Simulation summary

When Ru_Co in Co2Si2Zr [I4/mmm, tetragonal] (sublattice concentration 1/10) is calculated with DFT (PBEsol), the a is 3.737 Å, the lattice parameter c is 9.581 Å, the mean dopant-site bond length (CN = 4) is 2.292 Å and the ΔV/V (per-atom volumes) is 1.723 %. When ordered Sn0.75Ge0.25O2 [P2/m, monoclinic] is calculated with DFT (PBEsol), the a is 4.671 Å, the length of lattice vector b is 3.135 Å and the lattice parameter c is 9.376 Å. We ran DFT (r2SCAN) on ordered HgSe0.8Te0.2 [I-4m2, tetragonal] and found that its a is 4.450 Å, its lattice parameter c is 31.13 Å, its volumetric mass density is 7.793 g/cm^3, its mean nearest-neighbour distance is 2.703 Å and its minimum interatomic distance is 2.688 Å. When silicon carbide [P3m1, trigonal] is calculated with DFT (PBEsol), the a is 3.087 Å, the lattice parameter c is 7.841 Å, the volumetric mass density is 3.088 g/cm^3, the mean nearest-neighbour distance is 1.797 Å and the minimum interatomic distance is 1.604 Å. Measurements on SiC (4H, P63mc) find a density of 3.2 g/cm³. We ran DFT (PBE) on AuCuSn8 [C222, orthorhombic] (-3.6% equibiaxial strain in (100)) and found that its a is 6.853 Å, its length of lattice vector b is 11.30 Å, its lattice parameter c is 6.297 Å, its volumetric mass density is 8.241 g/cm^3, its mean nearest-neighbour distance is 2.793 Å and its minimum first-shell distance around Cu is 2.741 Å. When Al_Ni (site 4 of 4) in Fe2Ni9Pt [Cmmm, orthorhombic] (5.56% Al-doped) is calculated with DFT (PBEsol), the a is 5.017 Å, the length of lattice vector b is 15.00 Å, the lattice parameter c is 3.530 Å, the mean dopant-site bond length (CN = 12) is 2.506 Å and the ΔV/V (per-atom volumes) is 0.873 %. When AlAs3Ga2 [Imm2, orthorhombic] (under uniaxial strain of +1.6% in the [010] direction) is calculated with DFT (PBE), the a is 4.065 Å, the length of lattice vector b is 12.38 Å, the lattice parameter c is 5.696 Å, the volumetric mass density is 4.533 g/cm^3, the mean nearest-neighbour distance is 2.488 Å and the minimum first-shell distance around Ga is 2.491 Å. When Mo2Ni [Fm-3m, cubic] (under 3 GPa pressure) is calculated with DFT (LDA), the a is 5.626 Å, the volumetric mass density is 9.346 g/cm^3, the mean nearest-neighbour distance is 2.436 Å and the average distance from the Ni site to its 8 nearest neighbors is 2.436 Å. When hexagonal PtSn is calculated with DFT (PBEsol), the a is 4.124 Å, the lattice parameter c is 5.442 Å, the volumetric mass density is 13.00 g/cm^3, the mean nearest-neighbour distance is 2.732 Å, the minimum first-shell distance around Pt is 2.721 Å and the longest Pt–neighbour distance in the first coordination sphere is 2.742 Å. Experiment gives it a = 4.1, c = 5.43 Å (NiAs type) and a density of 13.18 g/cm³ (niggliite, nickeline group). We ran DFT (PBEsol) on cubic boron phosphide (under uniaxial strain of +1% in the [111] direction) and found that its a is 4.535 Å, its volumetric mass density is 2.976 g/cm^3, its mean nearest-neighbour distance is 1.961 Å, its minimum first-shell distance around B is 1.961 Å, its longest B–neighbour distance in the first coordination sphere is 1.973 Å and its avg. transverse strain εT is -0.093 %. In experiments on unstrained BP (cubic, F-43m), the density is 2.97 g/cm³ (theoretical density). In experiments on unstrained BP (zincblende, F-43m), a = 4.538 Å (298 K). When face-centered cubic gold is calculated with DFT (PBEsol), the a is 4.083 Å, the volumetric mass density is 19.22 g/cm^3 and the mean nearest-neighbour distance is 2.887 Å. In the lab, Au (Fm-3m) shows a = 4.078 Å (fcc, 298 K) and a density of 19.3 g/cm³ (native gold). When ordered ZnS0.5Te0.5 [P-4m2, tetragonal] (+2.4% equibiaxial strain in (001)) is calculated with DFT (PBEsol), the a is 4.148 Å, the lattice parameter c is 5.522 Å, the volumetric mass density is 5.075 g/cm^3, the mean nearest-neighbour distance is 2.446 Å, the minimum first-shell distance around Te is 2.598 Å and the longest Te–neighbour distance in the first coordination sphere is 2.598 Å. We ran DFT (PBE) on hexagonal lithium phosphide and found that its a is 4.246 Å, its lattice parameter c is 7.583 Å, its volumetric mass density is 1.453 g/cm^3, its mean nearest-neighbour distance is 2.485 Å and its minimum interatomic distance is 2.451 Å. When it is measured, a = 4.273 Å (Na3As type) and the density is 1.44 g/cm³ (hexagonal, calculated from X-ray cell). When Zn2SnGeN4 [Pc] (+1% uniaxial strain along [100]) is calculated with DFT (PBEsol), the a is 5.388 Å, the length of lattice vector b is 6.566 Å, the lattice parameter c is 5.618 Å, the volumetric mass density is 6.319 g/cm^3, the mean nearest-neighbour distance is 1.949 Å and the minimum first-shell distance around Ge is 1.869 Å. When c-silicon (under 1.5 GPa pressure) is calculated with DFT (PBEsol), the a is 5.407 Å, the volumetric mass density is 2.360 g/cm^3, the mean nearest-neighbour distance is 2.341 Å, the minimum first-shell distance around Si is 2.341 Å, the longest Si–neighbour distance in the first coordination sphere is 2.341 Å and the volume change is -1.533 %. Experimentally, Si (diamond, Fd-3m) at ambient pressure has a = 5.43 Å (300 K) and a density of 2328 kg/m³ (298 K). We ran DFT (LDA) on 2H-gallium(III) arsenide and found that its a is 3.969 Å, its lattice parameter c is 6.544 Å, its volumetric mass density is 5.382 g/cm^3, its mean nearest-neighbour distance is 2.435 Å and its minimum interatomic distance is 2.435 Å. In the lab, it shows a = 3.989, c = 6.564 Å (powder). In the lab, GaAs (cubic, F-43m) shows a density of 5.32 g/cm³ (298 K). When AlNaSi [P4/nmm, tetragonal] (under 2 GPa pressure) is calculated with DFT (PBEsol), the a is 4.056 Å, the lattice parameter c is 7.154 Å, the volumetric mass density is 2.203 g/cm^3, the mean nearest-neighbour distance is 2.700 Å, the minimum first-shell distance around Al is 2.541 Å and the longest Al–neighbour distance in the first coordination sphere is 2.541 Å. In experiments on AlNaSi (anti-PbFCl type, P4/nmm) at ambient pressure, a = 4.122, c = 7.363 Å (single crystal, single-crystal XRD). We ran DFT (PBEsol) on hcp cadmium metal [P6_3/mmc, hexagonal] (under 3 GPa pressure) and found that its a is 2.973 Å, its lattice parameter c is 5.198 Å, its volumetric mass density is 9.380 g/cm^3, its mean nearest-neighbour distance is 2.973 Å, its minimum first-shell distance around Cd is 2.973 Å and its longest Cd–neighbour distance in the first coordination sphere is 3.115 Å. When Cd (hcp, P63/mmc) at ambient pressure is measured, the density is 8650 kg/m³ (293 K). When Cd (hexagonal close-packed, P63/mmc) at ambient pressure is measured, a = 2.979, c = 5.617 Å. When WC-type molybdenum monocarbide (under 5 GPa pressure) is calculated with DFT (PBEsol), the a is 2.879 Å, the lattice parameter c is 2.797 Å, the volumetric mass density is 8.925 g/cm^3, the mean nearest-neighbour distance is 2.173 Å, the minimum first-shell distance around Mo is 2.173 Å and the longest Mo–neighbour distance in the first coordination sphere is 2.173 Å. As measured, MoC (γ, P-6m2) at ambient pressure has a = 2.898, c = 2.809 Å (x-ray diffraction). As measured, MoC (γ, hexagonal, P-6m2) at ambient pressure has a density of 8.7 g/cm³. When AgCrMo3O8 [Cm] is calculated with PBE+U, the a is 12.98 Å, the length of lattice vector b is 4.058 Å, the lattice parameter c is 6.650 Å and the conventional-cell β is 107.7 deg. When rock-salt rubidium iodide [Fm-3m, cubic] is calculated with DFT (PBEsol), the a is 7.300 Å, the volumetric mass density is 3.626 g/cm^3, the mean nearest-neighbour distance is 3.650 Å and the mean interatomic distance between iodine and its 6 nearest neighbouring atoms is 3.650 Å. As measured, it has a = 7.34 Å (rock-salt, 298 K, powder X-ray diffraction) and a density of 3.6 g/cm³. When ordered Mg0.5Cd0.5S [P-4m2, tetragonal] is calculated with DFT (PBEsol), the a is 4.073 Å, the lattice parameter c is 5.693 Å, the volumetric mass density is 3.531 g/cm^3, the mean nearest-neighbour distance is 2.466 Å, the minimum first-shell distance around S is 2.447 Å and the longest S–neighbour distance in the first coordination sphere is 2.524 Å. We ran DFT (PBEsol) on P_B in hexagonal rhodium monoboride (sublattice concentration 1/16) and found that its a is 3.409 Å, its lattice parameter c is 4.048 Å, its mean dopant-site bond length (CN = 8) is 2.252 Å and its ΔV/V (per-atom volumes) is 2.247 %. When MoTa [P4/nmm, tetragonal] is calculated with DFT (PBEsol), the a is 3.183 Å, the lattice parameter c is 6.458 Å, the volumetric mass density is 14.05 g/cm^3 and the mean nearest-neighbour distance is 2.745 Å. When ZrTiGe2Si2 [C2] is calculated with DFT (r2SCAN), the a is 5.056 Å, the length of lattice vector b is 8.657 Å, the lattice parameter c is 5.105 Å, the volumetric mass density is 5.822 g/cm^3, the mean nearest-neighbour distance is 2.639 Å and the mean interatomic distance between titanium and its 10 nearest neighbouring atoms is 2.808 Å. When CdGeO7SiSn [P1, triclinic] (under uniaxial strain of -1.2% in the [010] direction) is calculated with DFT (r2SCAN), the a is 4.779 Å, the length of lattice vector b is 5.421 Å, the lattice parameter c is 5.538 Å, the volumetric mass density is 5.381 g/cm^3, the mean nearest-neighbour distance is 1.755 Å and the minimum first-shell distance around O is 1.609 Å. We ran DFT (r2SCAN) on Mo6PtAl [Pm-3] and found that its a is 4.972 Å. We ran DFT (r2SCAN) on rock-salt lithium chloride [Fm-3m, cubic] and found that its a is 5.091 Å, its volumetric mass density is 2.134 g/cm^3, its mean nearest-neighbour distance is 2.546 Å, its minimum first-shell distance around Cl is 2.546 Å and its longest Cl–neighbour distance in the first coordination sphere is 2.546 Å. In the lab, LiCl (Fm-3m) shows a = 5.14 Å (cubic, 298 K, asymmetric X-ray film method) and a density of 2.068 g/cm³ (single crystal, 295 K). We ran DFT (PBEsol) on C2TaTi [P4/mmm, tetragonal] and found that its a is 3.099 Å, its lattice parameter c is 4.357 Å, its volumetric mass density is 10.03 g/cm^3 and its mean nearest-neighbour distance is 2.179 Å. We ran DFT (PBEsol) on InAlN2 [R3m] (+1% biaxial strain in the (0001) plane) and found that its a is 3.331 Å, its lattice parameter c is 16.29 Å, its volumetric mass density is 5.404 g/cm^3, its mean nearest-neighbour distance is 1.957 Å, its minimum first-shell distance around Al is 1.865 Å and its longest Al–neighbour distance in the first coordination sphere is 1.998 Å. We ran DFT (PBEsol) on MgAgSb [F-43m] and found that its a is 6.471 Å, its volumetric mass density is 6.224 g/cm^3 and its mean nearest-neighbour distance is 2.802 Å. When copper gallium oxide [Pna2_1, orthorhombic] (-1.5% equibiaxial strain in (100)) is calculated with DFT (PBEsol), the a is 5.442 Å, the length of lattice vector b is 6.348 Å, the lattice parameter c is 5.342 Å, the volumetric mass density is 5.948 g/cm^3, the mean nearest-neighbour distance is 1.872 Å and the minimum first-shell distance around O is 1.850 Å. In the lab, CuGaO2 (Pna21) shows a = 5.46, b = 6.61, c = 5.274 Å (293 K, synchrotron powder X-ray diffraction, on the paper's own axes). In the lab, unstrained CuGaO2 (R-3m) shows a density of 6.034 g/cm³ (X-ray).